SiBiTe3 (R-3) by PBEsol+D3(BJ) => theoretical energy gap 0.3 eV; vs observed: band gap 0.25 eV (infrared absorption edge)
N4H4O4 (P21/c) by HSE => theoretical energy gap 4.2 eV